Simulation summary

r2SCAN+rVV10 run on InH3Br6 in R-3, No. 148 finished: average In Bader charge = 1.53 e, average H Bader charge = 0.29 e, average Br Bader charge = -0.40 e
r2SCAN+DMFT at 600 K with a fixed double counting, paramagnetic run on Li2Co2Rh2Ga5 in Cmcm, No. 63, double counting: fixed, bands: r2scan, kelvin: 600 finished: DMFT bandgap Eg in the PM phase = 0.0 eV, largest long-time local moment (z component, paramagnetic DMFT) = 0.73 μ_B, largest equal-time local moment ⟨m_z²⟩^(1/2) from dynamical mean-field theory (DMFT) = 1.56 μ_B
DFT (r2SCAN) run on dicalcium cuprate (Ca2CuO3) in Immm, No. 71 finished: maximum phonon wavenumber = 702 cm^-1, maximum longitudinal phonon frequency at the Gamma point = 702 cm^-1, phonon band centre = 302 cm^-1, Debye temperature ΘD based on the mean phonon frequency ⟨ω⟩ = 580 K, maximum phonon gap width Δω_max = 0 cm^-1, vibrational zero-point energy = 56.2 meV/atom; vs experimental value: Debye temperature 521 K (single crystal, calorimetric, heat capacity)
DFT (r2SCAN) run on InGa3N3Sb in Cm, No. 8, (001) biaxial strain, ε = -1.2% (remark: doubtful) finished: elastic strain energy = 1.535 meV/atom